First-principles data

DD-RSH-CAM run on YInO3 (P63cm), Mg on Y's site, site 2a at 0 0 0 (remark: further charges may be stable) finished: emission FWHM at 300 K for electron capture in charge state 0 = 0.71 eV
DFT (r2SCAN) run on Ti₂AlN MAX phase finished: axial thermal expansivity (1/a)(da/dT) at 300 K = 8.0 ppm/K, linear thermal expansion coefficient αb at 300 K = 8.0 ppm/K, αc(300 K) = 5.9 ppm/K [measured: linear thermal expansion coefficient 10.6 10⁻⁶/K (powder, in the basal plane, 298 to 1073 K, high-temperature X-ray diffraction), linear thermal expansion coefficient 9.3 10⁻⁶/K (H phase, along c)]
HISS run on Te2As2Se, Sc substituting for Te in a sheet, 1 in 24 (remark: doubtful: the cells may differ in a second way, such as a distortion that only some of them made, so their differences needn't come from the stated change) finished: calculated widest band gap in the vicinity of the Fermi level = 1.237 eV
hybrid DFT (HSE06) run on zinc-blende ZnSe (F-43m), Al on Zn's site next to a vacancy of Zn finished: total spin moment for q = 0 = 1 Bohr magnetons, total spin moment for q = -1 = 0 Bohr magnetons
hybrid DFT (HSE06) run on wurtzite GaN, nearest-neighbor Mg_Ga–Be_Ga pair (remark: the host may rearrange around Be_Ga–Mg_Ga(+1)) finished: metastable (1+/0) defect level above the top of the valence band = 0.45 eV, metastable donor ionization energy (1+/0) = 2.75 eV
r²SCAN+rVV10 run on orthorhombic InPO₄(011) on top of c-BN(110) finished: W_sep = 0.815 J/m2, minimum interfacial distance = 1.49 Å, dipole-induced potential shift at the interface = -0.0528 eV
DFT-PBEsol run on CeTeF (P63/mmc) finished: net magnetization = 0.3 μ_B/atom
hybrid DFT (HSE06) run on C₁₂H₁₄BiBr₅N₂ (P2₁, monoclinic) finished: calculated smallest direct gap = 2.27 eV, bandgap calculated with spin–orbit coupling (SOC) = 1.83 eV, calculated smallest direct gap including spin–orbit coupling (SOC) = 1.83 eV
mBEEF run on IrCoCu₂Al₄ (Cmm2, orthorhombic) finished: electronic density of states near the Fermi level (within about 0.2 eV) = 0.086 states/eV per atom
r²SCAN+rVV10 run on C₁₆H₁₄CdN₄O₂Se₂ (P2₁/c, monoclinic) finished: bulk elastic modulus = 12 GPa
DFT-PBEsol run on AgAl₃ (P6₃/mmc, hexagonal) finished: electronic density of states near the Fermi level (within about 0.2 eV) = 0.432 states/eV per atom
hybrid DFT (HSE06) run on MgNiO₃ (Pnma, orthorhombic), (010) facet, O termination above Ni, from the bulk band edges finished: CBM depth below vacuum = 7.4 eV
r²SCAN+rVV10 run on rock-salt MgO(100) on top of tetragonal Ca₄As₂O(001) finished: W_sep = 0.61 J/m2, minimum interfacial distance = 2.47 Å, dipole-induced potential shift at the interface = -0.64 eV
SCAN run on YbFCl (P4/nmm) finished: cell volume per atom = 15 Å^3/atom
DFT-PBEsol run on LuAlO₃ (Imma, orthorhombic) (remark: doubtful: two programs disagree under PBEsol) finished: static εr = 36 [measured: LuAlO3 (hexagonal): static permittivity 10 (film, accumulation capacitance)]
rVV10 run on C₁₄H₄S₁₂ (P1̄, triclinic), +3% uniaxial strain along [010], other dimensions held (remark: doubtful) finished: directionally averaged hole effective mass (harmonic mean) = 1.336 m_e
r²SCAN with HSE06 band edges run on SbO(AsO₄) (P2₁2₁2₁, orthorhombic), Si_Sb finished: ZPL energy for electron capture by the 0 charge state = 2.17 eV, relaxation energy for electron capture in charge state 0 = 1.21 eV, mean phonon energy of the q → q − 1 electron-capture transition with q = 0 = 70 meV, lower bound to the Huang-Rhys S factor for electron capture at a centre in charge state 0 = 17.3, classical nonradiative multiphonon (NMP) barrier for electron capture in charge state 0 = 0.19 eV, Eem (radiative e⁻ capture, initial charge 0) = 0.96 eV
r²SCAN with HSE06 band edges run on MgNH (P6/m, hexagonal), Mgᵢ finished: 0–0 transition energy for hole capture starting from charge state +1 = 2.03 eV, relaxation energy E_rel (hole capture, initial charge +1) = 1.60 eV, mean phonon energy of the q → q + 1 hole-capture transition with q = +1 = 41 meV, Huang–Rhys factor S (lower bound, hole capture, q = +1) = 39.2, ΔEb (classical, nonradiative hole capture, q = +1) = 0.03 eV
AM05 run on AlB2-type VB2 (P6/mmm) finished: min. optical phonon freq. at Γ (imag. as negative) = 489.1 cm^-1
DFT (r2SCAN) run on L-Mg₂NF finished: pressure derivative of the highest mode frequency = 7.1 cm-1/GPa, −d ln ω_max/d ln V = 1.30, minimum Grüneisen coefficient of vibrational modes with wavenumbers of at least 50 cm-1 = -0.4, B0 = 107 GPa
DFT (r2SCAN) run on Ti₂V₃Al₃ (Pmmm, orthorhombic) finished: bare plasma frequency ωpl = 2.01 eV, rms band velocity at the Fermi level = 2.36 ×10⁵ m/s, electrical resistivity times electron MFP = 30.2 ×10⁻¹⁶ Ω m², ħω_p,min = 1.56 eV, Drude plasma energy (maximum over directions) = 2.22 eV, product of bulk resistivity and mean free path (ρ0λ) along the optimal axis = 24.7 ×10⁻¹⁶ Ω m²
HSE06+SOC run on ScRh₃C (Pm3̄m, cubic) finished: carrier concentration n = p in the undoped material at 300 K = 5.9e+19 per cm³, carrier concentration n = p in the undoped material at 600 K = 9.5e+19 per cm³, carrier concentration n = p in the undoped material at 900 K = 1.8e+20 per cm³
DFT-PBEsol run on HfZr₂Zn₃ (P4/mmm, tetragonal), (101) facet, 12.4 Å film finished: electronic density of states near the Fermi level (within about 0.2 eV) = 0.847 states/eV per atom
r²SCAN+U run on Ba₂Fe(BO₃)₂ (P1̄, triclinic), at 300 K finished: 3rd-order/2nd-order force ratio in percent for thermal displacements with classical statistics = 15, four-phonon percentage of the total scattering rate of heat-carrying phonons = 14, coherences' conductivity κC as a percentage of total lattice thermal conductivity = 12